Simulation summary

crystal	space group	case	theory	remark	result	experimental value
MoO3	P63/m	at 600 K	r2SCAN	-	a-axis κ_ph within one 100 nm crystallite 0.81 W/(m·K); grain-interior phonon thermal conductivity parallel to b at 100 nm grain size 0.81 W/(m·K); c-axis lattice thermal conductivity of a single 100 nm grain 4.0 W/(m·K)	-
Ca2CrP3	P-1	-3% biaxial strain in the (001) plane, other dimensions held	HSE06	-	density of states N(E) averaged over approximately E_F ± 0.4 eV 0.187 states/eV per atom; strain energy per atom 15.04 meV atom⁻¹; ⟨σ_∥⟩ (tension positive) -4.166 GPa	-
Na2Bi2PaSe6	C2/m	-	r2SCAN+rVV10	-	electron effective mass m* 1.10 m₀	-
Mn3Ge	Pm-3m	-3% uniaxial strain along [001]	LDA	-	density of states N(E) averaged over approximately E_F ± 0.2 eV 1.173 states/eV per atom; mean Fermi velocity ⟨v_F⟩ 1.892 10⁵ m/s; spin polarization near the Fermi level 62.79 %; largest local spin magnetic moment μ_spin 1.579 μB	unstrained Mn3Ge (hexagonal, breathing kagome, P63/mmc): ordered moment 2.2 μB (for Mn, 10 K, polarized neutron diffraction)
Au2InGaTe4	I-42m	-	PBEsol	-	incompressibility 52 GPa	-
SrNiSi2	R-3m	-	r2SCAN	-	⟨V_Bader⟩(Sr) 19.4 Å3; ⟨V_Bader⟩(Ni) 16.2 Å3; ⟨V_Bader⟩(Si) 20.1 Å3	-
Cu2O	Pn-3m	F on O's site	HSE06	-	(+1/0) level relative to the valence band maximum 0.61 eV; donor ionization energy (+1/0) 1.42 eV; acceptor ionization energy (0/-1) 0.76 eV; (0/-1) level's depth below the conduction band minimum 1.27 eV	-
BaCrTeO6	C2	-	r2SCAN	-	highest longitudinal piezoelectric charge constant 14.6 pC/N; e_33,max 0.57 C/m²; max. clamped-film piezoelectric constant e31,f 0.89 C/m²; hydrostatic piezoelectric strain constant 2.0 pC/N; minimum principal strain per unit electric field along the polar axis -2.9 pC/N; largest shear piezoelectric strain constant 36.1 pC/N	-
LiBaAs	P63/mmc	-	PET-OMat-S (machine-learned potential)	-	incompressibility 36 GPa	-
HfNiGa	I4mm	-	HSE06	-	C13 114.4 GPa; C33 218.9 GPa; C44 59.43 GPa; polycrystalline Poisson's ratio ν (Hill average) 0.320; isotropic aggregate V_P 4.485 km s⁻¹; aggregate shear-wave velocity V_S 2.309 km s⁻¹	-
beta-NaVO3	Pnma	-	r2SCAN	-	V NQCC (absolute value) 4.65 MHz; highest zero-field quadrupole resonance frequency of the V nuclei 0.970 MHz	-
HgMnS2	R-3m	-	r2SCAN shifted to the HSE06 gap	-	calculated E_onset − E_g 0.63 eV; direct absorption edge (α = 10 μm⁻¹) 1.10 eV; direct-transition absorption coefficient α(589 nm) 58 per μm; ideal PCE at 0.5 μm absorber thickness (direct transitions only) 0.4 %	-
orthorhombic Gd2Mo3O12	-	-	r2SCAN	-	O a-axis RMS displacement at 298 K 0.133 Å; rms displacement of O along the b axis at 298 K 0.130 Å; O c-axis RMS displacement at 298 K 0.131 Å	-
NbMn2P12	C2/c	(10-1) facet, P-terminated, with 3 P beneath	r2SCAN	-	WF 5.24 eV	-
Ca2Pb3As3O12Br	P63/m	-	PBEsol	-	θ_D from elastic constants 280.9 K	-
KCeCuTe4	P4/nmm	-	r2SCAN+rVV10	-	EFG V_zz (K) 0.06 ×10²¹ V/m²; (V_xx − V_yy)/V_zz at the K site 0.00; K NQCC (absolute value) 0.088 MHz; highest zero-field quadrupole resonance frequency of the K nuclei 0.044 MHz; EFG V_zz (Cu) 1.91 ×10²¹ V/m²; (V_xx − V_yy)/V_zz at the Cu site 0.00	-
CsAgTe	P63/mmc	-	PBEsol	-	average volume per atom 36.1 Å³/atom	-
In5AlB2N8	P3m1	at 3 GPa	r2SCANh	-	calculated minimum direct band gap 0.809 eV	-
Sr3Cr2S8	R-3m	-	HSE06	-	net spin moment 0.15 μ_B/atom	-
BaCo2N2	I4/mcm	-	r2SCAN	-	ε_2^inter(0.5 eV) 3.4; ε_2^inter(0.75 eV) 17; ε_2^inter(1 eV) 22; ε_2^inter(1.25 eV) 23; ε_2^inter(1.5 eV) 20; ε_2^inter(2 eV) 15	-
zircon-type LaPO4	-	-	r2SCAN	-	number of electrons in occupied 5d states per La atom 1.1; mean energy of the filled lanthanum 5d states measured from the valence band edge -3.09 eV; number of electrons in occupied 4f states per La atom 0.2; mean energy of the filled lanthanum 4f states measured from the valence band edge -1.92 eV; number of electrons in occupied 3p states per P atom 1.0; mean energy of the filled phosphorus 3p states measured from the valence band edge -4.76 eV	-
TiTa	P21/m	-	r2SCAN	-	g(E_F) 1.09 per eV per atom	-
C10H17NO5S	C2	-	r2SCAN+rVV10	-	average volume per atom 8.5 Å³/atom	-
Na6SnS4	P63mc	-	PBEsol	-	electron effective mass m* 0.43 m₀	-
NaAg2IrCl8	P2/m	-	HSE06	-	calculated energy band gap 0.00 eV	-
La4AgTe2Se	P2/m	-	r2SCAN+rVV10	-	second-order elastic constant C11 91.1 GPa; second-order elastic constant C12 37.9 GPa; second-order elastic constant C13 49.8 GPa; second-order elastic constant C22 92.0 GPa; second-order elastic constant C23 49.7 GPa; second-order elastic constant C33 79.6 GPa	-
Sr2PtO4	I41/acd	-	r2SCAN	-	incompressibility 136 GPa	-
Ag2SbSe2S	Cmc21	-	r2SCAN+rVV10	-	number of electrons in occupied 4d states per Ag atom 9.7; occupied Ag 4d band center relative to the Fermi level -3.54 eV; number of electrons in occupied 5s states per Sb atom 1.8; occupied Sb 5s band center relative to the Fermi level -8.48 eV; number of electrons in occupied 5p states per Sb atom 2.5; number of electrons in occupied 4p states per Se atom 4.6	-
C19H16BrP	P21	-	r2SCAN+rVV10	-	EFG V_zz (P) -11.6 ×10²¹ V/m²; (V_xx − V_yy)/V_zz at the P site 0.05; EFG V_zz (Br) 74.2 ×10²¹ V/m²; (V_xx − V_yy)/V_zz at the Br site 0.13; Br NQCC (absolute value) 554 MHz; highest zero-field quadrupole resonance frequency of the Br nuclei 278 MHz	-
a-Fe72Nb16B12	-	-	r2SCAN	a learned potential made the glass	harmonic specific heat at 500 K 0.423 J/g·K; harmonic specific heat at 600 K 0.429 J/g·K	-
PdGeS3	C2/m	no spin	r2SCAN+rVV10	-	calculated density 4.27 g/cm³; atomization energy per atom 3.98 eV/atom	PdGeS3 (monoclinic): density 4.298 g/cm³ (X-ray density)
Cs2Co(SO4)2·6H2O	P21/c	-	r2SCAN+U	-	distance to the convex hull 0.0 meV atom⁻¹; calculated density 2.86 g/cm³	-